First-principles data

DFT (r2SCAN) gives Ba3Ir2O7 in I4/mmm a Re(ε) at 633 nm of 4.6 and an ε2 at 633 nm of 0.60. In experiments on Y2Ti2O7 (Fd-3m), the volume is 11.70 Å³/atom (293 K, diffraction). r2SCAN+rVV10 predicts that pyrochlore Y2Ti2O7 has a mean atomic volume of 11.6 A^3/atom. DFT (r2SCAN) gives AcBi2O4Br in P4/mmm a me* of 0.29 mₑ. DFT (r2SCAN) gives NiAuAs4 in P21/c a shear modulus μ of 59.7 GPa, a modulus of elasticity in tension of 152 GPa, a ν of 0.28, a theoretical density of 8.58 g/cm³, a bulk modulus of 113 GPa and a universal elastic anisotropy (AU) of 0.47. r2SCAN with HSE06 band edges gives an interstitial H atom in Sr3InRhO6 in R-3c a charge-state transition level (+/-) referenced to the VBM of 2.25 eV and a charge-state transition level (+/-) under the CBM of 1.06 eV. r2SCAN+rVV10 with HSE06 band edges gives a SnSe2/CdPSe3 van der Waals heterostructure (remark: this method failed a lab check: barrier for holes) a ΔEv (CdPSe3 relative to SnSe2) of 0.262 eV. DFT (r2SCAN) gives SrCaVO3 in P2/c ((2,2) superlattice) (remark: not the ground state) a mean atomic volume of 13.3 A^3/atom. DFT (LDA) predicts that RaAuTeF in P4/nmm (remark: doubtful: the gap is so narrow that the bands may be inverted) has a me* of 0.30 mₑ. r2SCAN+rVV10 gives monolayer GeS on NiAl(110) (remark: the sheet didn't stay whole) an unrelaxed work of separation W_sep of 1.141 J/m2, an interface distance d of 2.437 Å, a WF of the contact of 4.890 eV and a sheet-induced vacuum level shift of -0.281 eV. DFT (r2SCAN) predicts that Sr4PtAu in P4/mmm has a ρ(300 K) of 43.4 μΩ-cm. r2SCAN+rVV10 predicts that In4Se3S2 in C2/m has an unscreened free-carrier plasma energy ħω_p of 3.79 eV, a minimum Drude plasma frequency over polarization directions of 2.45 eV, a lowest plasmon frequency of 1.69 eV, a transparency window width above the plasmon energy of 0.37 eV, an opaque-surface solar absorptance α_sol of 59 % and a VLT (10 nm film) of 68 %. r2SCAN with HSE06 band edges predicts that a N-on-O substitution in V2O3(SeO4)2 in C2/c (8f site, fractional coordinates 0.24, 0.15, 0.28) (remark: further charges may be stable) has a charge-state transition level (+/0) referenced to the VBM of 2.42 eV and a charge-state transition level (+/0) under the CBM of 1.32 eV. DFT (r2SCAN) gives NiAuSi2 in P-3m1 a theoretical band gap of 0.00 eV. DFT (r2SCAN) gives SrCaSi2 in Pmc21 a stiffness matrix element C44 of 31.9 GPa, a stiffness matrix element C55 of 46.7 GPa and a stiffness matrix element C66 of 37.7 GPa. r2SCAN+rVV10 predicts that C10H3Br2Cl2IN2 in P1 has a C–H nearest-neighbor distance of 1.08 Å, a C–N nearest-neighbor distance of 1.32 Å, a smallest carbon–carbon separation d_min of 1.39 Å, a C–Cl nearest-neighbor distance of 1.72 Å, a C–Br nearest-neighbor distance of 1.88 Å and a C–I nearest-neighbor distance of 2.09 Å. r2SCAN+D3(BJ) predicts that C4H9N in P21/c ([100]–[010] shear strain: +4.5%) (remark: doubtful: the cell may not be fully relaxed) has a harmonic average of the effective mass of holes over crystal directions of 3.067 mₑ. r2SCAN and r2SCAN+rVV10 predicts that defect chalcopyrite ZnAl2Te4 has a maximum polar LO phonon wavenumber of 338 cm^-1. r2SCAN+U predicts that CrSnO2 in P63/mmc (temp. 300 K) has a frequency at which the normalised accumulated lattice thermal conductivity for 100 nm crystallites reaches 50% of 179 cm^-1 and a frequency at which the normalised accumulated lattice thermal conductivity for 100 nm crystallites reaches 90% of 305 cm^-1. r2SCAN+rVV10 with HSE06 band edges gives Sc2O2S(0001) (P63/mmc)/HfO2(101) (P42/nmc) a ΔEv (Sc2O2S relative to HfO2) of 1.58 eV and a ΔEc (Sc2O2S relative to HfO2) of -1.48 eV. DFT (r2SCAN) gives YNiAl4 in Pmma a per-atom electron population of the occupied Y(4d) states of 2.4, an EF-referenced center of mass of the occupied Y 4d partial DOS of -2.54 eV, a per-atom electron population of the occupied Ni(3d) states of 8.9, an EF-referenced center of mass of the occupied Ni 3d partial DOS of -3.03 eV, a per-atom electron population of the occupied Al(3p) states of 2.2 and an EF-referenced center of mass of the occupied Al 3p partial DOS of -3.97 eV. r2SCAN+U predicts that BiCrSnO6 in P42nm has a shear modulus μ of 92.1 GPa, a modulus of elasticity in tension of 238 GPa, a ν of 0.29, a theoretical density of 7.37 g/cm³, a bulk modulus of 188 GPa and a universal elastic anisotropy (AU) of 1.9. r2SCAN with HSE06 band edges predicts that a missing N atom in Sr2O(CN2) in R-3m (in the growth environment that most promotes this defect) (remark: further charges may be stable) has an E_form (EF at midgap) of 0.16 eV. r2SCAN+rVV10 gives SrCu2F6 in P21/c a theoretical density of 4.89 g/cm³, an energy above the lowest-energy combination of other phases of 12 meV/atom and a cohesive energy Ec of 4.39 eV atom⁻¹. r2SCAN+rVV10 gives RbKSiSeS2 in C2/m a mh* (∥ b) of 1.3 mₑ, a hole effective mass at 22° from the normal to the ab plane of 1.7 mₑ and a mh* along [10−1] of 5.7 mₑ.